Calculated properties

When HfRh3 (Pm-3m) is measured, the volume is 14.96 Å³/atom (diffraction). Within PBEsol, HfRh3 (Pm-3m) is found to have a V/N of 14.8 A^3/atom.

LiNa<sub>7</sub>O<sub>4</sub> (P-43m) was studied in PBEsol, where its V/N equals 13.5 A^3/atom.

Pt7Zn (Fm-3m) was studied in r2SCAN, where its V/N equals 15.2 A^3/atom.

GaZnIr<sub>2</sub> (Fm-3m) was studied in r2SCAN, where its V/N equals 13.6 A^3/atom.

As measured, LiCu2P2 (I4/mmm) has a volume of 14.43 Å³/atom (diffraction). Within r²SCAN+rVV10, LiCu2P2 (I4/mmm) is found to have a V/N of 14.0 A^3/atom.

In the lab, ZrSiO4 (I41/amd) shows a volume of 10.97 Å³/atom (diffraction). Within r2SCAN, zircon (ZrSiO<sub>4</sub>) is found to have a V/N of 10.9 A^3/atom.

Within MACE-MPA-0 (machine-learned potential), AlGa<sub>3</sub>In<sub>2</sub>N<sub>6</sub> (Cm) (-1.5% equibiaxial strain in (100)) is found to have a V/N of 12.5 A^3/atom.

Within PET-OMAD-S (machine-learned potential), half-Heusler NiMgSb is found to have a V/N of 18.1 A^3/atom.

Experimentally, unstrained CuS (P63/mmc) has a volume of 16.82 Å³/atom (55 K, diffraction). Within PBEsol, CuS (P4<sub>2</sub>/mmc) (uniaxially strained by -1.6% along [100]) is found to have a V/N of 17.2 A^3/atom.

LiPH<sub>2</sub> (P-42<sub>1</sub>m) was studied in r²SCAN+rVV10, where its V/N equals 13.4 A^3/atom.

ScI<sub>3</sub> (R-3) was studied in HSE06+D3, where its V/N equals 35.6 A^3/atom.

Within PBEsol, AlBP<sub>2</sub> (R3m) (-0.5% equibiaxial strain in (11-20)) is found to have a V/N of 15.7 A^3/atom.

Rb2NbHO3 (I4mm) was studied in r2SCAN, where its V/N equals 16.7 A^3/atom.

Within r2SCAN, VCr<sub>2</sub>Se<sub>4</sub> (C2/m) is found to have a V/N of 19.6 A^3/atom.

Within r²SCAN+U, MnLa<sub>2</sub>GeO<sub>6</sub> (R-3) is found to have a V/N of 12.3 A^3/atom.

In the lab, TaC (Fm-3m) at ambient pressure shows a volume of 11.04 Å³/atom (diffraction). Within LDA, cubic TaC (under 2 GPa pressure) is found to have a V/N of 10.7 A^3/atom.

Sr<sub>4</sub>SiI<sub>4</sub> (C2/m) was studied in r²SCAN+rVV10, where its V/N equals 40.1 A^3/atom.

Experiment gives unstrained Mg2SiO4 (Fd-3m) a volume of 9.36 Å³/atom (diffraction). gamma-Mg<sub>2</sub>SiO<sub>4</sub> (-0.8% equibiaxial strain in (001)) was studied in PET-MAD-S 1.6 (machine-learned potential), where its V/N equals 9.3 A^3/atom.

TaWGe (P3m1) was studied in PET-MAD-S 1.6 (machine-learned potential), where its V/N equals 17.0 A^3/atom.

GaOs<sub>3</sub>SiP (P2<sub>1</sub>2<sub>1</sub>2<sub>1</sub>) was studied in r2SCAN, where its V/N equals 13.9 A^3/atom.

Mo<sub>2</sub>TeS<sub>3</sub> (P3m1) was studied in r²SCAN+D4, where its V/N equals 19.8 A^3/atom.

B2AsSb (P-4m2) was studied in rSCAN, where its V/N equals 15.9 A^3/atom.

Within PBEsol, B2NP (P3m1) (-0.75% biaxial strain in the (0001) plane) is found to have a V/N of 8.6 A^3/atom.

In experiments on unstrained SiC (6-layer polytype, P63mc), the volume is 10.36 Å³/atom (diffraction). Within PBEsol, 6H-SiC (P63mc) (+2.4% biaxial strain in the (11-20) plane) is found to have a V/N of 10.8 A^3/atom.

Experimentally, NaCl (Fm-3m) has a volume of 22.43 Å³/atom (diffraction). rock-salt NaCl was studied in PBE+D4, where its V/N equals 22.8 A^3/atom.

As measured, unstrained AlAs (F-43m) has a volume of 22.67 Å³/atom (diffraction). Within GFN1-xTB (tight binding), zinc-blende AlAs (F-43m) (+1.5% equibiaxial strain in (110)) is found to have a V/N of 22.1 A^3/atom.

Measurements on Zr2CS (P63/mmc) find a volume of 15.12 Å³/atom (diffraction). Zr<sub>2</sub>CS MAX phase was studied in r²SCAN+rVV10, where its V/N equals 15.4 A^3/atom.

NaLi<sub>3</sub>S<sub>2</sub>O<sub>8</sub> (P-3) was studied in r2SCAN, where its V/N equals 10.5 A^3/atom.

Within r2SCAN, Ni<sub>2</sub>LaGe<sub>2</sub> (I4/mmm) (treated as non-magnetic) is found to have a V/N of 17.3 A^3/atom.

NaCuS (Pnma) was studied in HSE06, where its V/N equals 23.0 A^3/atom.

Measurements on Sn (Fd-3m) find a volume of 34.19 Å³/atom (diffraction). alpha-Sn was studied in PBEsol, where its V/N equals 34.9 A^3/atom.

PbCuZr<sub>6</sub> (Fm-3m) was studied in r2SCAN, where its V/N equals 21.4 A^3/atom.